When Eu2SnS4 (Pnma, 28 atoms per cell, diffraction) is measured, the unit cell volume is 739.4 Å³.

When NaC5O7N3H6 (P21/m, Z = 2, 295 K, diffraction) is measured, the unit cell volume is 460.2 Å³.

Researchers measured NaZr2P3O12 (rhombohedral, R-3c, hexagonal axes, Z = 6, powder XRD) and found that its unit cell volume is 1529 Å³.

When UP2O7 (Pna21, 80 atoms per cell, diffraction) is measured, the unit cell volume is 1040 Å³.

When Rb2Li5B7O14 (Ama2, Z = 4, 296 K, diffraction) is measured, the unit cell volume is 1209 Å³.

When Ca2MgSi2O7 (P-421m, 24 atoms per cell, 297 K, diffraction) is measured, the unit cell volume is 307.5 Å³.

Researchers measured UIrGa5 (P4/mmm, 7 atoms per cell) and found that its unit cell volume is 125.7 Å³.

Researchers measured UN (face-centred cubic, Fm-3m, Z = 4) and found that its unit cell volume is 116.9 Å³.